Computed values

Experimentally, K3Ta3Si2O13 (P-62m) has a volume of 13.34 Å³/atom (diffraction). r2SCAN predicts that K₃Ta₃Si₂O₁₃ (P-62m) has a volume of 13.3 Å³ per atom.

PBEsol predicts that ZnIn2ZrN4 (I-4) (on the lattice of ZnSc2ZrN4) has a lowest optical phonon at the zone centre (negative if imaginary) of 123.9 cm⁻¹.

r2SCAN predicts that BaSr(CO3)2 (C2/c) has a highest polar longitudinal frequency of 1548 cm-1.

r2SCAN+rVV10 gives C₂₂H₂₈N₄O₆ (P-1) an energy above hull of 146 meV/atom, a cohesive energy of 4.82 eV/atom and a density of 1.47 g/cm³.

r2SCAN gives Fr₄PdSi₂O₇ (P-1) a mean Bader charge (Fr) of 0.88 e, a mean Bader charge (Pd) of 0.74 e, a mean Bader charge (Si) of 3.29 e and a mean Bader charge (O) of -1.55 e.

r2SCAN+rVV10 predicts that InAlSn3N4 (P3m1) has a volume of 20.0 Å³ per atom.

In the lab, Mg2SiO4 (Fd-3m) shows a bulk modulus of 184 GPa (spinel, 300 K). r2SCAN predicts that Mg2SiO4 (Fd-3m) has a bulk modulus of 192 GPa.

r2SCAN gives the neutral point defect V_Zn in ScAg₃Zn₈ (P3m1) (Zn-rich regime) a defect formation energy of 0.30 eV.

r2SCAN with spin–orbit coupling predicts that TiCoNi (P-3m1) has a spin magnetisation of 0.36 T.

r2SCAN+U gives Sr₂MnSnO₆ (P4/mmm) a mean Bader charge (Sr) of 1.63 e, a mean Bader charge (Mn) of 2.01 e, a mean Bader charge (Sn) of 2.66 e and a mean Bader charge (O) of -1.32 e.

HSE06 predicts that CaInIrO₆ (P-31c) has a computed gap of one spin of 0.99 eV.

r2SCAN+U gives GaV₂O₄ (I4₁/amd) a largest atomic moment of 1.83 μB and a size of the spin polarisation at Fermi level of 0.00 %.

r2SCAN gives Ta₃PdAu (I4mm) an electrons per atom (filled shells, Ta 5d) of 4.0, a band centre from the Fermi level (filled shells, Ta 5d) of -2.20 eV, an electrons per atom (filled shells, Pd 4d) of 9.2, a band centre from the Fermi level (filled shells, Pd 4d) of -3.56 eV, an electrons per atom (filled shells, Au 5d) of 9.5 and a band centre from the Fermi level (filled shells, Au 5d) of -5.35 eV.

r2SCAN gives Sc3AuN (Pm-3m) a permittivity at 633 nm (ε1) of 11 and a permittivity at 633 nm (ε2) of 13.

r2SCAN with spin–orbit coupling predicts that negative charge carriers (e⁻) in beryllium diphosphide (BeP₂) (P4₁2₁2) has a Seebeck coefficient at 300 K (doping 1e+18 per cm³) of -556 μV/K, a Seebeck coefficient at 300 K (doping 1e+19 per cm³) of -358 μV/K, a Seebeck coefficient at 300 K (doping 1e+20 per cm³) of -165 μV/K and a Seebeck coefficient at 300 K (doping 1e+21 per cm³) of -39 μV/K.

MACE-MPA-0 (machine-learned potential) predicts that In₃Al₄P₄Bi₃ (R3m) (remark: without LO-TO splitting) has a top optical phonon of 444 cm⁻¹.

r2SCAN+rVV10 predicts that BaSr₃S₄ (P4/mmm) has a bulk modulus of 52 GPa.

r2SCAN gives ZnAl10O16 (R3m) an electron Frohlich coupling of 1.61, an electron polaron binding of 162 meV, an electron polaron mass of 0.55 m_e, a hole Frohlich coupling of 6.47 and a mean longitudinal polar phonon of 99 meV.

r2SCAN+U predicts that La₄MgTi₃O₁₂ (P-1) has an effective density of valence states at 300 K of 2.2e+20 per cm³ and a distance to the next valence band of its spin of 0.09 eV.

r2SCAN with HSE06 band edges gives Lu vacancy in Lu2Sn2O7 (Fd-3m) an emission width at 300 K (electron capture at charge -2) of 0.66 eV.

r2SCAN+rVV10 gives 119Sn Mössbauer spectroscopy of KInSn₂Br₆ (C2/c) an isomer shift against CaSnO3 or SnO2 (Sn) of 3.98 mm/s, a quadrupole splitting (Sn) of 0.75 mm/s, a field gradient Vzz (Sn) of -8.47 ×10²¹ V/m² and a field gradient's asymmetry (Sn) of 0.68.

r2SCAN gives the C_Ge–Si_Ge center in germanium (Ge) a binding energy (positive if they attract) (C_Ge(0) + Si_Ge(0) → C_Ge–Si_Ge(0)) of 0.12 eV.

HSE06 with spin–orbit coupling predicts that the InGaAs (In fraction 0.5625)/InAlAs (In fraction 0.6875) heterojunction, (001) orientation, at the in-plane lattice constant of InP has an electron barrier from the first layer into the second of 0.287 eV, a hole barrier from the first layer into the second of 0.115 eV, a computed first layer's gap of 0.601 eV and a computed second layer's gap of 1.003 eV.

HSE06 gives ErLi₂Au₃ (P4/mmm) (in the unit cell of LaLi₂Au₃) (remark: doubtful: the run may have ended in a false, metastable or unconverged electronic or spin state) a net moment of 0.39 μB per atom.